r2SCAN predicts that Y3Ge3Si2 (#189) has a lowest plasma frequency ωp along any direction of 3.50 eV, an ωp (maximum over directions) of 3.70 eV, a √⟨v_F²⟩ of 4.69 10⁵ m/s, a ρλ figure of merit of 19.8 10⁻¹⁶ Ω m², a resistivity–mean free path product along the most favorable axis of 17.4 10⁻¹⁶ Ω m² and a worst-axis ρλ product of 21.3 10⁻¹⁶ Ω m².
isotropic Eliashberg theory in PBEsol gives SrYAl2Si2 (#194) a superconducting critical temperature Tc from the isotropic Eliashberg equations of 0.0 K.
r2SCAN predicts that Li2MgIn3 (#51) (wavelength: 190, thickness: 10) has a chroma √(a*² + b*²) of 1, a planar-surface αs of 22 %, a visible light transmittance of a film 10 nm thick of 16 %, a hyperbolic bandwidth of 0.00 eV and a reflectance contrast between polarisations at 190 nm of 1 points.
r2SCAN gives Mg2NiH4 (magnesium nickel hydride) (#121) an E_form of -0.26 eV per atom.
AFQMC on cohesion (with the RPA's size correction) gives RbOH·H2O (#36) an auxiliary-field QMC cohesive energy E_coh of 3.54 eV per atom and a correlation fraction of the cohesive energy (E_coh^corr/E_coh) of 36 %.
PBEsol+DMFT at 600 K gives Mn2GeO4 (manganese orthogermanate) (#63) (double counting: following, kelvin: 600) a magnetic-ion character at the poorer band edge in DMFT, set to 0 if gapless or if a wide band determines the gap of 0.0 % and an average long-lived magnetic moment of the Mn atoms from DMFT of 4.8 μB.
PBEsol, harmonic predicts that NaAlSeS (#46) (element: Na) has a PBEsol frequency of the lowest zone-center optical mode (imaginary given as negative) of 43 cm^-1, an ω_max(Γ) (PBEsol, no NAC) of 460 cm^-1, a lowest phonon frequency at cell-doubling q-points (PBEsol, negative if imaginary) of 38 cm^-1, a PBEsol minimum phonon frequency ω_min (negative if imaginary, otherwise set to 0) of 0 cm^-1, a maximum phonon frequency (PBEsol) of 485 cm^-1 and a ⟨ωph⟩ from PBEsol of 196 cm^-1.
r2SCAN predicts that ordered LiI0.4Br0.6 (#139) has a magnetic moment per atom of 0.00 μ_B/atom.
PBEsol+DMFT at 600 K with a fixed double counting, paramagnetic gives Mn8Al9Si7 (#99) (double counting: fixed, kelvin: 600) a gap in the paramagnetic DMFT spectral function of 0.0 eV, a DMFT mass enhancement 1/Z of 1.4, a DMFT Sommerfeld coefficient Cel/T per formula unit of 43.8 mJ/(mol K²), a largest screened local moment along one axis from paramagnetic DMFT of 0.3 μB and a maximum DMFT instantaneous local moment √⟨m_z²⟩ of 1.79 μB.
r2SCAN predicts that ThFeCo3B (#191) has a V/N of 12.8 Å³ per atom.
PET-OMAD-S (machine-learned potential) gives YZr3B8 (P6/mmm) a bulk elastic modulus of 211 GPa.
strained cells' stresses (r2SCAN) predicts that BaAlSiH (#156) has a longitudinal elastic constant cl (input to AMSET) of 109 GPa.
r2SCAN gives BiPtSe (P213) a magnetic moment per atom of 0.00 μ_B/atom.
r2SCAN predicts that MgHfB4 (P6/mmm) has a density of 6.93 g/cm3, an energy relative to competing phases of 29 meV atom⁻¹, a cohesive energy (E_coh) of 6.07 eV per atom and a Fermi-level density of states of 0.11 per eV per atom.
r2SCAN gives AlNiBN (#129) a N(E) within ~0.2 eV of EF of 0.161 states/eV per atom.
r2SCAN gives Sr2C7P (#2) a magnetic moment per atom of 0.00 μ_B/atom.
r2SCAN gives KTa(PO4)2 (C2/m) an E_form of -2.65 eV per atom.
r2SCAN gives Co6H (#162) a density of 8.94 g/cm3, a cohesive energy (E_coh) of 4.34 eV per atom and a Fermi-level density of states of 0.64 per eV per atom.
r2SCAN predicts that NaGeB3 (#58) has a density of 3.46 g/cm3 and a cohesive energy (E_coh) of 4.80 eV per atom.
Measurements on Al0.5In0.5N (alloy, wurtzite, P63mc) find an optical gap of 2.56 eV (film, sputtered on sapphire, degenerate n-type 10^20-10^21 cm-3, Burstein-Moss shifted). HSE06@PBE gives InAlN2 (R3m) (-0.8% biaxial strain in the (0001) plane) a calculated direct band gap of 1.907 eV.
PET-OMAD-S (machine-learned potential) gives TaMo (#129) a C44 of 60.43 GPa, a polycrystalline Poisson's ratio ν (Hill average) of 0.356, an isotropic aggregate VP of 4.689 km/s, a S-wave velocity of the polycrystalline material of 2.219 km/s and a Debye temperature derived from elastic moduli of 292.5 K.
r2SCAN gives Ba2GaSbO6 (Fm-3m) a density of 7.13 g/cm3, an energy relative to competing phases of -7 meV atom⁻¹ and a cohesive energy (E_coh) of 5.07 eV per atom.
PBE gives a neutral phosphorus antisite on the arsenic site in CuPt-ordered GaP0.5As0.5 (cell size N_atoms = 28) an average displacement of first-nearest-neighbor atoms away from the defect site of -0.069 Å and a largest displacement magnitude among host-lattice atoms of 0.069 Å.
r2SCAN gives AuCrSeS (#160) a magnetic moment per atom of 0.00 μ_B/atom.
r2SCAN predicts that rock-salt magnesium sulfide (#225) (+1% uniaxial deformation along [001]) has an elastic strain energy of 0.696 meV atom⁻¹ and a uniaxial tensile stress (negative in compression) of 1.252 GPa.
PBEsol gives Ti2WN3 (#139) a calculated energy gap of 0.00 eV.
MACE-MPA-0 (machine-learned potential) predicts that LaYCu2O4 (P2/m) has an E_form of -2.48 eV per atom.
Measurements on unstrained MoB2 (P6/mmm) find a volume of 8.27 Å³/atom (diffraction). PBEsol predicts that beta-MoB2 (R-3m) (+1% biaxial strain in the (0001) plane) has a V/N of 9.1 Å³ per atom.
r2SCAN+rVV10 predicts that ScHCl2 (#71) has a density of 2.33 g/cm3, an energy relative to competing phases of 126 meV atom⁻¹ and a cohesive energy (E_coh) of 4.07 eV per atom.
r2SCAN+rVV10 gives UMnSiN (#129) a largest atom-resolved magnetic moment of 2.64 μB, a magnetisation μ0M of 0.79 T, a magnitude of the spin polarisation P at the Fermi energy of 16 % and an E(lowest non-FM order) − E(FM) of 5.9 meV per magnetic atom.
r2SCAN predicts that RuB8O6 (#147) has an E_form of -1.23 eV per atom.
PBE spin-spin tensor gives the NV⁻ defect with Sn(side) and Ge(back) in 3C-SiC strained by (+2, +2, 0)% a zero-field splitting D of 1568 MHz and a transverse anisotropy parameter E of 46.6 MHz.